Computed values

According to optB86b-vdW, trigonal Ba2Pd in P-3m1, No. 164 has a formation enthalpy of -0.44 eV/atom.
At the r²SCAN+rVV10 with HSE06 band edges level, a nitrogen-on-selenium substitution in 2H epsilon-GaSe (2i site, fractional coordinates 2/3, 1/3, 0.15, growth regime where this defect forms most readily) shows a defect formation energy with E_F halfway between the VBM and CBM of 1.46 eV.
At the r²SCAN+U level, ZnMnF4 in C2/c shows a d ln M/d ln V of 0.08 and a B of 63.1 GPa.
At the DFT (r2SCAN) level, cubic ZrNbFe2 in Fm-3m, No. 225 shows a N(E_F) of 0.72 per eV per atom.
In the lab, CsDyCdSe3 (Cmcm) shows a = 4.242, b = 15.827, c = 11.083 Å (153 K, diffraction, on the paper's own axes). At the DFT (PBE) level, orthorhombic CsDyCdSe3 in Cmcm, No. 63 shows an a-axis length of 4.301 Å, a cell length b of 16.368 Å and a unit-cell parameter c of 11.188 Å.
According to DFT (r2SCAN), orthorhombic ZnSO4 in Pnma, No. 62 has an electron effective mass along the a axis of 0.44 m_e, a m_e*[001] of 0.47 m_e and an electron effective mass m_e* along the b direction of 0.52 m_e.
At the DFT (r2SCAN) level, monoclinic Na2AgNpSe4 in P2/m, No. 10 shows an avg. Bader vol. (Na) of 9.6 Å3, an avg. Bader vol. (Ag) of 18.9 Å3, an avg. Bader vol. (Np) of 20.1 Å3 and an avg. Bader vol. (Se) of 34.7 Å3.
According to hybrid DFT (HSE06), tetragonal CdZnGeSe4 in I-4, No. 82 (uniaxial strain ∥ [100]: +2.4%) has a computed min. direct gap of 1.803 eV.
According to r²SCAN+rVV10, monoclinic C16H20Cl2N4O4 in C2, No. 5 has an electron DOS effective mass of 4.8 m_e, a 300 K effective density of conduction-band states N_C of 2.6e+20 per cm³, a spacing of the two lowest CBs of 0.41 eV, a hole effective mass of 6.2 m_e, a valence-band density-of-states effective mass of 7.8 m_e and an effective density of states in the valence band at 300 K of 5.4e+20 per cm³.
At the DFT (r2SCAN) level, LaGeS3 in P21/c shows a formation enthalpy of -1.46 eV/atom.
According to HSE06 with spin–orbit coupling, holes in IrSb3 in Im-3 has a largest ratio of power factor to scattering time at 900 K with a thermopower of at least 100 μV/K in magnitude of 6.5 ×10¹⁰ W/(m K² s).
At the r²SCAN+rVV10 level, orthorhombic Ca(ClO2)2 in Ccce, No. 68 (calculated at 300 K) shows a κ-weighted median phonon group velocity for transport along the most conductive direction of 2.6 km s⁻¹ and a τ_median of heat carriers along the axis of largest κ of 4.4 ps.
At the r²SCAN+rVV10 level, triclinic C11H19ClN2Pd in P-1, No. 2 shows an EFG V_zz (Cl) of 14.4 ×10²¹ V/m², an asymmetry parameter η of the Cl EFG tensor of 0.09, a Cl quadrupolar coupling constant C_Q (absolute value) of 28.4 MHz and a position of the highest-frequency peak in the chlorine NQR spectrum of 14.2 MHz.
At the DFT (r2SCAN) level, BaSrMg2F8 in I-4 (remark: signs depend on the cell's orientation) shows a r51^el of 0.02 pm/V, a r13^el of 0.02 pm/V, a r41^el of 0.01 pm/V and a r63^el of 0.01 pm/V.
According to DFT (r2SCAN), orthorhombic W2AlB2 in Cmmm, No. 65 has a bulk modulus B_0 of 274 GPa.
At the hybrid DFT (HSE06) level, tetragonal AgCuZnSiTe4 in I-4, No. 82 (temperature: 300) shows a κ_L,c (300 K, BTE, HSE06) of 2.29 W/(m K).